{"compound": "Ag2LiS3Sb", "space_group": "Cc", "system": "gap: HSE06, wavelength: 589, thickness: 500", "method": "r²SCAN+rVV10 with independent particles and HSE06's gap, at long wavelengths", "static refractive index in the independent-particle approximation": 2.67, "long-wavelength birefringence in the independent-particle approximation": 0.163}
{"compound": "HfSeS", "space_group": "Cm", "system": "sheet, 2 layers", "method": "MACE-MPA-0+D3(BJ) (machine-learned potential)", "energy of cleavage [J/m²]": 0.4}
{"compound": "ordered Li2Se0.25S0.75", "space_group": "Pm-3m", "method": "DFT-PBEsol", "hole effective mass (harmonic mean over directions) [m₀]": 0.656, "shear modulus (VRH average) [GPa]": 31.71, "E_VRH [GPa]": 75.31, "highest Gamma-point phonon wavenumber of the calculated cell [cm-1]": 507.0, "excess enthalpy over a mechanical mixture of Fm-3m Li2S and Fm-3m Li2Se [meV per atom]": 5.031, "Hill-averaged Poisson ratio": 0.188}
{"compound": "GaAl3N4", "space_group": "I-42m", "system": "-4.5% biaxial strain in the (100) plane", "expt.": "Al0.75Ga0.25N (alloy, wurtzite, P63mc): band gap = 5.25 eV (film, 300 K, deep-UV photoluminescence)", "method": "HSE06@PBE", "calculated electronic band gap [eV]": 4.4}
{"compound": "ZnMnVO4", "space_group": "Imma", "method": "r²SCAN+U", "calculated smallest direct band-gap energy E_g,dir [eV]": 0.06}
{"compound": "O5TaV", "space_group": "P4/n", "expt.": "O5TaV (Pnma): volume = 16.19 Å³/atom (diffraction)", "method": "DFT (r2SCAN)", "V/N [A^3/atom]": 13}
{"compound": "zinc-blende ZnS", "space_group": "F-43m", "system": "at 2.5 GPa", "expt.": "ZnS (zincblende, F-43m) at ambient pressure: hole mass = 0.59 m_e (300 K)", "method": "rSCAN", "hole effective mass (harmonic mean over directions) [m₀]": 0.398}
{"compound": "VRuSi", "space_group": "F-43m", "method": "DFT (LDA)", "second-order elastic constant C44 [GPa]": 48.23, "Hill-averaged Poisson ratio": 0.409, "v_L (polycrystal) [km/s]": 6.228, "polycrystalline transverse sound velocity [km/s]": 2.438, "elastic-constant Debye temperature T_D [K]": 335.4}
{"compound": "CrF5Mn", "space_group": "C2/c", "expt.": "CrF5Mn (orthorhombic): density = 3.72 g/cm³", "method": "r²SCAN+U", "D_calc [g cm⁻³]": 3.71, "signed distance to the hull of all other phases (positive above) [meV per atom]": 15}
{"compound": "As6Ca4Pd7", "space_group": "Im-3m", "method": "DFT (r2SCAN)", "V/N [A^3/atom]": 18}
{"compound": "Cl3STa", "space_group": "P2/c", "method": "r²SCAN+rVV10", "D_calc [g cm⁻³]": 4.39, "signed distance to the hull of all other phases (positive above) [meV per atom]": 79, "energy of cohesion [eV/atom]": 4.48}
{"compound": "Ag2S4W", "space_group": "I-42m", "method": "hybrid DFT (HSE06)", "calculated electronic band gap [eV]": 2.1}